DFT results

1. PtAg₅ [Cmmm, #65]: r2SCAN meta-GGA absorption of a small sphere in water (400 to 700 nm) 28 μm²/μm³, absorption of a small sphere in water (700 to 1350 nm) 3.2 μm²/μm³
2. non-crystalline hafnium aluminum zirconium oxide (Hf₀.₈₃Al₀.₁₂Zr₀.₀₅O₁.₉₄): r2SCAN with HSE06's shift (remark: a learned potential made the glass) calculated Tauc gap 5.549 eV, refractive index at 633 nm 2.076
3. TiPtS₃Se [P3m1, #156]: r2SCAN+D3(BJ) lattice constant a 3.523 Å, lattice constant c 11.10 Å, density 5.822 g/cm³, mean distance to the nearest neighbour 2.430 Å, shortest distance from Pt to its first shell of neighbours 2.391 Å, longest distance from Pt to its first shell of neighbours 2.467 Å
4. RbTlAgF₃ [P2₁/m, #11]: r2SCAN meta-GGA electron mass (at 2° from c) 0.45 m_e, electron mass (along b) 0.90 m_e, electron mass (at 2° from the normal to the bc plane) 28 m_e
5. Hf₂GaSb₃ [P4̄m2, #115], start: PBEsol: G₀W₀@PBEsol lifetime of electrons at 2 eV by G0W0 from PBEsol 13.0 fs, inelastic mean free path of electrons at 2 eV by G0W0 from PBEsol 5.2 nm, lifetime of holes at 2 eV by G0W0 from PBEsol 5.8 fs, inelastic mean free path of holes at 2 eV by G0W0 from PBEsol 2.8 nm, inelastic mean free path of electrons at 5 eV by G0W0 from PBEsol 0.8 nm
6. ZrSHCl [R3m, #160], 2D sheet, 1 layer thick: mBEEF mean electron mass 2.83 m_e
7. C₆H₄CuN₂O₁₀ [C2/c, #15]: r2SCAN+rVV10 energy above hull 464 meV/atom, cohesive energy 4.82 eV/atom, density 2.47 g/cm³
8. BaCu₂Te₂ [I4/mmm, #139]: DFT (PBEsol) (remark: doubtful: the cell is unstable against strain in DFT) elastic constant C11 98.56 GPa, elastic constant C12 20.80 GPa, elastic constant C13 39.61 GPa, elastic constant C33 80.10 GPa, elastic constant C44 -33.41 GPa
9. GdInI [P3̄m1, #164]: HSE06 hybrid DFT calculated least direct gap 0.46 eV, calculated band gap with spin-orbit coupling 0.16 eV
10. La₁₂Y₁₁InO₂₄(O₂)₁₂ [Cm, #8]: r2SCAN meta-GGA calculated band gap 3.75 eV
11. GeS₂ (germanium(IV) sulfide) [P4₂/nmc, #137], P-on-S substitution, at the chemical potential limit most favorable to the defect: r2SCAN+rVV10 with HSE06 band edges formation energy with Fermi level at valence band top (charge +1) -0.07 eV, formation energy with Fermi level at valence band top (charge 0) 0.99 eV, formation energy with Fermi level at valence band top (charge -1) 2.64 eV
12. D019 Fe₃Ge [P6₃/mmc, #194], uniaxially strained by +2.4% along [0001], zero transverse strain: r2SCAN meta-GGA density of states within about 0.2 eV of the Fermi level 0.548 states/eV per atom, spin polarisation near the Fermi level -26.65 %, largest spin moment on one atom 2.671 μB, energy relative to the unstrained cell 6.182 meV/atom, uniaxial stress, positive in tension 6.527 GPa; vs measured: unstrained Fe3Ge (hexagonal kagome, Mn3Sn type, P63/mmc): ordered moment 2 μB (for Fe)
13. Pm₂Br₅ [P2₁/m, #11]: r2SCAN+rVV10 energy of formation -2.10 eV/atom
14. Pr₅Ge₃C [P6₃/mcm, #193]: r2SCAN meta-GGA absorption of a small sphere in water (400 to 700 nm) 15 μm²/μm³, absorption of a small sphere in water (700 to 1350 nm) 6.4 μm²/μm³
15. LiBaB₉O₁₅ [R3c, #161]: r2SCAN meta-GGA spontaneous polarisation 2.6 μC/cm², switching barrier upper bound 0.0 meV/atom, polar well depth upper bound 0.0 meV/atom, non-polar reference's energy above the crystal 0.0 meV/atom
16. K₂CoI₃Br [P2₁/m, #11]: r2SCAN+U+rVV10 energy above hull 16 meV/atom, density 3.71 g/cm³, formation energy with spin-orbit coupling -1.156 eV/atom
17. Sr₂La₂Cr₃MoO₁₂ [C2/m, #12]: r2SCAN+U electrons per atom (filled shells, Mo 4d) 3.5, band centre from the valence band top (filled shells, Mo 4d) -5.20 eV, electrons per atom (filled shells, O 2p) 5.0, band centre from the valence band top (filled shells, O 2p) -3.74 eV
18. GaTiSbO6 [P42nm]: r2SCAN meta-GGA largest longitudinal e 0.30 C/m², largest longitudinal d 1.0 pC/N, largest shear d 1.9 pC/N, size of hydrostatic d 1.2 pC/N, largest longitudinal g 4.9 mV m/N, largest thickness coupling k2 0.1 %
19. K2PbO3 [Cmc21]: r2SCAN meta-GGA (remark: signs depend on the cell's orientation) electrons' part of the Pockels coefficient (r42) 2.02 pm/V, electrons' part of the Pockels coefficient (r23) 2.52 pm/V, electrons' part of the Pockels coefficient (r51) -0.78 pm/V, electrons' part of the Pockels coefficient (r13) -1.04 pm/V, electrons' part of the Pockels coefficient (r33) -0.66 pm/V
20. Fm-3m MgSe(100) on P-3m1 CaMg2As2(0001): r2SCAN+rVV10 with HSE06 band edges valence offset (film less substrate) -1.21 eV, conduction offset (film less substrate) -0.52 eV
21. MgV2O4 [P1]: HSE06 hybrid DFT sizes of the largest moments within atomic spheres (V) 1.52 μB; vs measured: MgV2O4 (tetragonally distorted spinel, I-4m2): ordered moment 0.47 μB (for V, neutron diffraction)
22. orthorhombic perovskite strontium hafnium oxide [Pnma, #62], La-on-Sr substitution: r2SCAN with HSE06 band edges (remark: further charges may be stable) unpaired electrons (charge +1) 0.00, unpaired electrons (charge 0) 1
23. Ti2V3C5 [R-3m], spin-orbit: if heavy: isotropic Eliashberg theory in r2SCAN superconducting temperature by isotropic Eliashberg theory 15.9 K
24. Ba2CdO2Br2 [C2/m]: r2SCAN+rVV10 electrons per atom (filled shells, Ba 5p) 6.0, band centre from the valence band top (filled shells, Ba 5p) -10.44 eV, electrons per atom (filled shells, Cd 4d) 9.9, band centre from the valence band top (filled shells, Cd 4d) -6.63 eV, electrons per atom (filled shells, O 2p) 5.4, band centre from the valence band top (filled shells, O 2p) -0.70 eV